DFT results

When Al3In in Cmmm, #65 is calculated with DFT-PBEsol (remark: doubtful), the mean Fermi velocity is 12.03 10⁵ m/s.

We ran DFT-HSE06 on non-crystalline As13Ge21Se66 (remark: a learned potential made the glass) and found that its calculated gap without tail states is 2.420 eV.

Experiment gives unstrained Bi2STe2 (R-3m) a band gap of 0.22 eV (polycrystal, from the Seebeck coefficient against temperature). We ran rev-vdW-DF2 on tetradymite (Bi2STe2) in R-3m, #166 (+3.6% shear, axes [11-20] and [0001]) and found that its calculated smallest direct gap is 0.240 eV.

When Kr (solid, Fm-3m) at ambient pressure is measured, the exciton binding energy is 1.5 eV (Frenkel exciton, gap minus lowest exciton energy) and the refractive index is 1.346 (at 546.1 nm, solid at the triple point). We ran HSE06+BSE on Kr in Fm-3m, #225 (at p = 6 GPa) and found that its binding energy of the lowest direct exciton is 0.849 eV, its energy of the lowest bright exciton is 8.324 eV, its onset of strong absorption (10 per μm) is 8.083 eV, its reflectance at 589 nm is 7.133 %, its refractive index at 589 nm is 1.729 and its refractive index at 193 nm is 2.030.

We ran DFT-HSE06 on Zn-site Li in CdGe2P4Zn in I-4, #82 and found that its transition level above valence band (0/-1) is 0.03 eV and its transition level below conduction band (0/-1) is 1.82 eV.

We ran r2SCAN with HSE06 band edges on a Ga vacancy in GaLu5S9 in P-1, #2 (at the chemical potential limit most favorable to the defect) (remark: further charges may be stable) and found that its formation energy with Fermi level at valence band top (charge -3) is 7.41 eV.

We ran HSE06 with spin–orbit coupling on hole carriers in zircon-type O4SiZr and found that its Seebeck coefficient at 600 K (doping 1e+18 per cm³) is 754 μV/K, its Seebeck coefficient at 600 K (doping 1e+19 per cm³) is 556 μV/K, its Seebeck coefficient at 600 K (doping 1e+20 per cm³) is 361 μV/K and its Seebeck coefficient at 600 K (doping 1e+21 per cm³) is 190 μV/K.

We ran r2SCAN+rVV10 on I41md TaP(001) on Pm-3n V3Sn(100) and found that its shortest distance across is 2.49 Å.

When Ag2BF6 in Pmc21, #26 is calculated with DFT-r2SCAN, the net moment is 0.11 μB/atom.

When HoLa2S6Tl3 in C2/m, #12 is calculated with r2SCAN+rVV10 (remark: 4f levels left out), the energy above hull is 16 meV/atom, the density is 6.24 g/cm³ and the formation energy with spin-orbit coupling is -1.697 eV/atom.

When CrNb3V2 in Cmmm, #65 (ε_biax = +1.2% in the (001) plane) is calculated with PET-MAD-S 1.6 (machine-learned potential), the lowest optical phonon at the zone centre (negative if imaginary) is 120.9 cm⁻¹.

We ran r2SCAN+rVV10 on the BaBi2Zn (001) surface in I4/mmm, #139 (outermost layer half a plane of Ba, subsurface 2 Bi) and found that its work function is 2.12 eV.

When Be2Br4S3Se3Sn3 in P2/m, #10 is calculated with DFT-r2SCAN, the energy of formation is -0.73 eV/atom.

When Al3Sb3Y10 in P-62m, #189 is calculated with DFT-r2SCAN, the field gradient Vzz (Al) is 2.08 ×10²¹ V/m², the field gradient's asymmetry (Al) is 0.19, the quadrupole coupling size (Al) is 7.37 MHz, the highest NQR line (Al) is 2.19 MHz, the field gradient Vzz (Sb) is 10.1 ×10²¹ V/m² and the field gradient's asymmetry (Sb) is 0.26.

When Ca3O8V2 in C2/m, #12 is calculated with DFT-r2SCAN (remark: has imaginary modes), the most imaginary phonon frequency is -80 cm-1, the highest phonon frequency is 1011 cm-1 and the highest longitudinal phonon frequency at gamma is 1011 cm-1.

When CuSbTi in I4/mmm, #139 is calculated with DFT-r2SCAN, the density of states within about 0.4 eV of the Fermi level is 0.599 states/eV per atom.

We ran DFT-r2SCAN on Ge4La10N3 in I4/mmm, #139 and found that its calculated band gap is 0.00 eV.

We ran r2SCAN+rVV10 on As2Ga4MgS4 in I-42d, #122 and found that its bulk modulus is 52 GPa.

When FeIr4 in I4/m is calculated with DFT-r2SCAN, the sizes of spin moments (with spin-orbit coupling, Fe) is 3.17 μB.

We ran r2SCAN+rVV10 on Bi2F2OS in Pmc21, #26 and found that its energy above hull is 64 meV/atom, its cohesive energy is 3.80 eV/atom, its density is 8.18 g/cm³ and its formation energy with spin-orbit coupling is -1.526 eV/atom.

We ran r2SCAN+U on CrF4In in C2/c, #15 and found that its bulk modulus is 39 GPa.

When BaGe2La2S8 in Cc, #9 is calculated with DFT-r2SCAN, the powder d is 4.36 pm/V, the largest d with pump and harmonic polarised alike is 8.65 pm/V and the Miller ratio is 0.057 pm/V.

When a sheet of PbO in P63mc (1 layer) is calculated with rVV10, the cleavage energy is 0.38 J/m2.

When BaPb2Te3 in P-3m1, #164 is calculated with DFT-r2SCAN, the calculated smallest direct gap is 1.476 eV.

We ran r2SCAN with HSE06 band edges on P on Si's site in Al4SiC4 in P63mc and found that its transition level above valence band (+1/0) is 1.91 eV and its transition level below conduction band (+1/0) is 0.02 eV.

We ran DFT-PBEsol on a neutral Ti vacancy in Al2Co3Ti in Cmmm, #65 (supercell of 36 atoms) and found that its density of states within about 0.4 eV of the Fermi level is 0.568 states/eV per atom, its net spin moment of the cell is 0.000 μB and its largest spin moment on one atom is 0.000 μB.

When CdCeNa2O4 in P2/m, #10 (300 K) is calculated with DFT-r2SCAN, the cubic forces at classical thermal displacements percent of harmonic is 18, the four phonon percent of heat carrying phonons scattering is 12 and the tunnelling percent of conductivity is 10.

We ran DFT-r2SCAN on the NOTi3 (10-14) surface in R-3, #148 and found that its work function is 2.93 eV.

We ran DFT-r2SCAN on Al4Au3GeLa2 in P-4m2, #115 and found that its quadrupole coupling size (Ge) is 59.4 MHz and its highest NQR line (Ge) is 9.90 MHz.

We ran DFT-r2SCAN on Mo2PdTa3 in P4/mmm, #123 and found that its electrons per atom (filled shells, Ta 5d) is 3.8, its band centre from the Fermi level (filled shells, Ta 5d) is -2.52 eV, its electrons per atom (filled shells, Mo 4d) is 5.4, its band centre from the Fermi level (filled shells, Mo 4d) is -2.27 eV, its electrons per atom (filled shells, Pd 4d) is 9.1 and its band centre from the Fermi level (filled shells, Pd 4d) is -4.20 eV.

We ran SevenNet-l3i5 (machine-learned potential) on Cr2O in P-3m1, #164 (with the lattice vectors of V2O) (remark: doubtful: it relaxed to a cell whose proportions differ from the given one's by over 8%) and found that its lowest optical phonon at the zone centre (negative if imaginary) is -159.3 cm⁻¹.

When CoLa6PdRh2 in R3, #146 is calculated with DFT-r2SCAN, the bulk modulus is 42 GPa.